* ZnInRhO₄ [No. 74]: DFT (r2SCAN) volume 12 A^3/atom
* Na₅Hf₂F₁₃ [No. 12]: DFT (r2SCAN) volume 13 A^3/atom [measured: volume 13.40 Å³/atom (293 K, diffraction)]
* NaTlFe2Cl8 [C2/m]: r2SCAN+U+rVV10 volume 28 A^3/atom
* NiGeO3 [R-3]: r2SCAN+U volume 10 A^3/atom